With r²SCAN with spin–orbit coupling, we obtain for hole carriers in GeSb2Se4 (space group R3m) (remark: The undoped crystal's own electrons and holes change the coefficient by 10 μV/K or more up to 10¹⁹ per cm³ at 300 K, up to 10²⁰ at 600 K and up to 10²⁰ at 900 K, and the second set's often at heavier doping and lower temperature too. Those values, of which some even have their sign reversed, hang on the gap, and on giving electrons and holes the same relaxation time. r2SCAN usually makes a gap too narrow. HSE06 gives these bands a gap of 0.08 eV) a Seebeck coefficient at 600 K (doping 1e+18 per cm³) of 36 μV/K, a Seebeck coefficient at 600 K (doping 1e+19 per cm³) of 78 μV/K, a Seebeck coefficient at 600 K (doping 1e+20 per cm³) of 136 μV/K and a Seebeck coefficient at 600 K (doping 1e+21 per cm³) of 51 μV/K.
With r2SCAN, we obtain for Mg3AgBi (space group P2_1/m) a field gradient Vzz (Ag) of 9.09 ×10²¹ V/m², a field gradient's asymmetry (Ag) of 0.24, a field gradient Vzz (Bi) of 31.5 ×10²¹ V/m², a field gradient's asymmetry (Bi) of 0.14, a quadrupole coupling size (Bi) of 321 MHz and a highest NQR line (Bi) of 53.5 MHz.
Calculations on Hf2MnRu (space group Fm-3m) with r2SCAN yield a reflectance (450 nm) of 51 %, a reflectance (550 nm) of 49 %, a reflectance (633 nm) of 47 % and a reflectance (650 nm) of 47 %.
Calculations on LiLuSTe (space group P3m1) with HISS yield a volume of 26 Å³/atom.
Calculations on CaBiFeB2O7 (space group Cmm2) with r2SCAN yield a bulk modulus of 146 GPa.
Calculations on NiSe2 (space group P-3m1) with r²SCAN+rVV10 yield a unscreened plasma energy of free electrons of 4.44 eV, a least unscreened plasma energy over polarisations of 4.33 eV, a lowest plasmon of 6.08 eV, a plasmonic quality −ε1/ε2 at 633 nm of 0.25, a sunlight absorbed by an opaque piece of 37 % and a daylight through a 10 nm film of 20 %.
With HSEsol, we obtain for a (110)-oriented Mg2AuAg surface (space group Fm-3m) (13.9 Å film) a density of states within about 0.2 eV of the Fermi level of 0.285 states/eV per atom.
With r2SCAN, we obtain for trirutile-type magnesium bismuthate (at 600 K) a median free path (heat carriers) of 33 nm, a median speed (heat carriers) of 2.8 km/s and a median lifetime (heat carriers) of 9.9 ps.
Calculations on CsAg2CeBr6 (space group R3) with HSE06 yield a sizes of the largest moments within atomic spheres (Ce) of 0.99 μB.
With HSE06, we obtain for ordered ZnS0.5Se0.5 (space group P-4m2) (+0.8% biaxial strain in the (001) plane) a theoretical band gap of 2.8 eV.
With r²SCAN+U+rVV10, we obtain for In2CrCl2F2 (space group P-1) an electron mass (at 22° from a) of 0.41 m_e, an electron mass (at 8° from [101]) of 1.4 m_e and an electron mass (at 9° from the normal to the ac plane) of 4.0 m_e.
With r²SCAN+U, we obtain for CdInNpCl6 (space group P-31c) a volume of 32 Å³/atom.
With r²SCAN+rVV10 with HSE06 band edges, we obtain for antimony incorporated on the selenium sublattice (Sb_Se) in AgAuTeSe3 (space group P2_1/m) (site 4f at 0.06 0.01 0.29) a transition level above valence band (0/-1) of 0.02 eV and a transition level below conduction band (0/-1) of 0.21 eV.
With r2SCAN, we obtain for thallous phosphate (space group P6_3) a bulk over shear modulus of 1.28, a longitudinal sound speed of 1.98 km/s, a transverse sound speed of 1.22 km/s, a mean sound speed of 1.35 km/s, a Debye temperature of 148 K and a minimum lattice thermal conductivity of 0.33 W/(m K).
Calculations on Y2FeAgC (space group P4/mmm) with r2SCAN yield a shear modulus of 55.5 GPa, a Young's modulus of 140 GPa, a Poisson ratio of 0.26, a density of 6.26 g/cm³, a hydrostatic bulk modulus of 98.3 GPa and a universal anisotropy index of 0.92.
Calculations on Na6WP4 (space group P6_3mc) with r²SCAN with spin–orbit coupling (remark: The undoped crystal's own electrons and holes change the coefficient by 10 μV/K or more up to 10¹⁸ per cm³ at 900 K, and the second set's often at heavier doping and lower temperature too. Those values hang on the gap, and on giving electrons and holes the same relaxation time. r2SCAN usually makes a gap too narrow. HSE06 gives these bands a gap of 1.80 eV) yield a undoped Seebeck coefficient with scattering by density of states (900 K) of -331 μV/K.
Calculations on ammonium sulphate (space group Pna2_1) with r²SCAN+rVV10 yield a mean Bader charge (N) of -1.19 e, a mean Bader charge (H) of 0.51 e, a mean Bader charge (S) of 4.04 e and a mean Bader charge (O) of -1.43 e.
With r²SCAN+rVV10 with HSE06 band edges, we obtain for Fe on Ga's site in GaAlTe3 (space group Cc) an emission width at 300 K (electron capture at charge 0) of 0.21 eV.
With r2SCAN, we obtain for a (100)-oriented Ti2NbZn surface (space group I4/mmm) a work function of 3.9 eV.
Calculations on FeSeS (space group P2_1/c) with r2SCAN yield a rms displacement along one axis at 0 K (Fe) of 0.035 Å, a rms displacement along one axis at 0 K (Se) of 0.034 Å and a rms displacement along one axis at 0 K (S) of 0.042 Å.
With r2SCAN, we obtain for Li4GaRhO6 (space group C2) a states at the Fermi level per eV per atom of its element (Ga 4s) of 0.017, a states at the Fermi level per eV per atom of its element (Ga 4p) of 0.018, a states at the Fermi level per eV per atom of its element (Rh 4d) of 1.40 and a states at the Fermi level per eV per atom of its element (O 2p) of 0.21.
With r²SCAN+rVV10 shifted to the HSE06 gap, we obtain for Rb2PbZrSe4 (space group P2/m) a theoretical onset above band gap of 0.84 eV, an onset of direct absorption at 10 per μm of 2.23 eV, a direct absorption at 589 nm of 4.8 per μm and an efficiency of an ideal solar cell 0.5 μm thick by direct absorption of 13.2 %.
Calculations on MnNiSn (space group F-43m) with r2SCAN yield a log moment slope with log volume of 0.43 and a hydrostatic bulk modulus of 102 GPa.
Calculations on holes in Y4Hf3O12 (space group P-1) with HSE06 with spin–orbit coupling (remark: The holes are so heavy that they may hop rather than move in bands, which the calculation assumes) yield a Seebeck coefficient at 600 K (doping 1e+18 per cm³) of 813 μV/K, a Seebeck coefficient at 600 K (doping 1e+19 per cm³) of 614 μV/K, a Seebeck coefficient at 600 K (doping 1e+20 per cm³) of 416 μV/K and a Seebeck coefficient at 600 K (doping 1e+21 per cm³) of 220 μV/K.
Calculations on AlB2-type scandium diboride with PBEsol yield a density of states within about 0.4 eV of the Fermi level of 0.295 states/eV per atom, a Drude plasma energy (mean over directions) of 5.672 eV, a Drude plasma energy (in the basal plane) of 5.801 eV, a Drude plasma energy (along c) of 5.402 eV, a resistivity times mean free path, ρλ (mean over directions) of 9.655 10⁻¹⁶ Ω m² and a resistivity times mean free path, ρλ (in the basal plane) of 9.115 10⁻¹⁶ Ω m².
With r2SCAN, we obtain for La2Y3Ir2 (space group C2/m) an elastic constant (C44) of 25.1 GPa, an elastic constant (C55) of 18.7 GPa, an elastic constant (C66) of 27.1 GPa, an elastic constant (C15) of 4.1 GPa, an elastic constant (C25) of -0.7 GPa and an elastic constant (C35) of -2.0 GPa.
With r2SCAN, we obtain for Ca2BN2Cl (space group R-3m) a volume of 18 Å³/atom. In experiments on Ca2BN2Cl (Pnma), the volume is 16.94 Å³/atom (diffraction).
With r2SCAN, we obtain for lithium titanyl arsenate (space group Pnma) a rms displacement along one axis at 298 K (Li) of 0.157 Å, a rms displacement along one axis at 298 K (Ti) of 0.069 Å, a rms displacement along one axis at 298 K (As) of 0.066 Å and a rms displacement along one axis at 298 K (O) of 0.096 Å.
With r2SCAN, we obtain for Ca2Cu2In (space group C2/c) a plasma frequency of 3.76 eV, a rms Fermi velocity of 4.48 ×10⁵ m/s, a resistivity times mean free path of 17.1 ×10⁻¹⁶ Ω m², a lowest plasma frequency of 3.31 eV, a highest plasma frequency of 4.42 eV and a resistivity times mean free path along best axis of 13.4 ×10⁻¹⁶ Ω m².
Calculations on Y4GeTe4 (space group C2/m) with r²SCAN+rVV10 yield a field gradient Vzz (Ge) of 0.33 ×10²¹ V/m², a field gradient's asymmetry (Ge) of 0.14, a quadrupole coupling size (Ge) of 1.57 MHz and a highest NQR line (Ge) of 0.262 MHz.
Calculations on a (10-12)-oriented EuZnGe surface (space group P6_3/mmc) (terminated by ZnGe over 2 Eu) with r2SCAN yield a surface energy of 0.9 J/m2.
Calculations on Pt2ZnAl2 (space group P-3m1) with r2SCAN yield a bulk modulus of 160 GPa.